Calculated properties

[r²SCAN] Zr2Al in I4/mmm: volume = 21.1 Å³ per atom
[rSCAN] B1 SrSe: mean electron effective mass = 0.39 electron masses
[r²SCAN] hexagonal SnPtSr in P-62m, #189, non-spin-polarized: density = 9.21 g/cm³, cohesive energy = 4.46 eV/atom, states at Fermi level = 0.42 per eV per atom
[r2SCAN+rVV10] LiCaAcN2 in P3m1: lowest optical vibration at Γ = 92 cm⁻¹, highest vibration at Γ, with the longitudinal shift = 560 cm⁻¹, mean frequency of the polar vibrations = 143 cm⁻¹
[PBE+D3(BJ)] trigonal GeSSe in P3m1, #156: formation energy = -0.24 eV per atom
[MEAM (force field)] B2 CuPd, (001) biaxial strain, ε = +2.4%: lowest optical phonon at the zone centre (negative if imaginary) = 162.2 cm⁻¹
[PBE+D3(BJ)] rhombohedral NbScPTe2 in R3m, #160, two-dimensional (2D) nanosheet, 1-layer-thick film: cleavage energy = 0.62 J/m²
[Boltzmann equation in PET-MAD, on a structure that the potential relaxed and DFT didn't] tetragonal LaTlTe4 in P4/n, #85, temperature: 300: share of the lattice thermal conductivity that is tunnelling between modes at 300 K by the Boltzmann equation in a learned potential = 14 %, share of the heat-carrying phonons' scattering that is by four-phonon collisions at 300 K by the Boltzmann equation in a learned potential = 15 %, free path beyond which half of the heat is carried at 300 K by the Boltzmann equation in a learned potential = 8.9 nm
[r2SCAN+U] Sr3Cr2O8 in C2: density = 4.57 g/cm³, energy above competing phases = -23 meV/atom
[HSE] half-Heusler AlLiSi: volume = 17.2 Å³ per atom [experiment: volume 17.38 Å³/atom (diffraction)]
[GGA-PBE] cubic NaSbF6 in Fm-3m, #225, at 2.5 GPa: volume = 18.1 Å³ per atom [experiment: NaSbF6 (Fm-3m) at ambient pressure: volume 17.13 Å³/atom (diffraction)]
[r2SCAN] GeO2 doped to 10^15 cm⁻³ with aluminum, grown at 1050 °C in 10^0 bar of hydrogen with the anion chemical potential a fraction 1 of the way from the anion-poor to the anion-rich limit, and subsequently annealed at 1000 °C (remark: hydrogen from H2 or its compound with the anion, whichever gives it the lower chemical potential): Fermi level at 300 K = 0.275 eV, log10 of the solubility per cm³ = 20.54, supersaturation = -2.42 eV
[r2SCAN+rVV10, from the optical spectrum] orthorhombic PtK2RbGe4 in Pmmn, #59, wavelength: 633, thickness: 10: plasma energy of the free electrons = 3.13 eV
[HSEsol] monoclinic Ba2SiSe4 in P21/m, #11: net magnetic moment = 0.00 μB per atom
[AM05] CsCl-type RuSc: volume = 15.9 Å³ per atom [experiment: volume 16.43 Å³/atom (diffraction)]
[GGA-PBEsol] GaSe, sheet: ionization potential = 5.87 eV
[r²SCAN] trigonal ZnGeTeO6 in P312, #149: density = 6.19 g/cm³, energy above competing phases = 7 meV/atom, cohesive energy = 4.17 eV/atom
[rev-vdW-DF2] rhombohedral AlGaO3 in R3m, #160, (0001) biaxial strain, ε = +1.5%: lattice constant a = 3.074 Å, density = 4.808 g/cm³, mean distance to the nearest neighbour = 1.881 Å, shortest distance from Al to its first shell of neighbours = 1.944 Å
[GGA-PBE] trigonal Rb2CsI3 in P-3m1, #164: theoretical band gap = 3.43 eV
[GGA-PBEsol] orthorhombic Na2SiO3 in Cmc21, #36, (010) biaxial strain, ε = -1%: lowest optical phonon at the zone centre (negative if imaginary) = 135.4 cm⁻¹, mean electronic relative permittivity = 2.458, long-wavelength refractive index (mean over directions) = 1.568 [experiment: unstrained Na2SiO3 (Cmc21): refractive index 1.52 (298 K, solid)]
[r²SCAN] orthorhombic Sn3GeTeS3 in Pmn21, #31: theoretical band gap = 0.84 eV
[r2SCAN+U+rVV10] BeI2 in P42/nmc: density = 4.66 g/cm³ [experiment: BeI2 (orthorhombic, Ibam): density 4.325 g/cm³ (298 K)]
[HSE] LiSbF6 in R-3: volume = 14.2 Å³ per atom
[HSE (33% exact exchange) with PBEsol spin-orbit shift] CuI:Li ([Li] = 10^16 cm⁻³, growth temperature 225 °C, anion share 0.7): acceptor level = 0.150 eV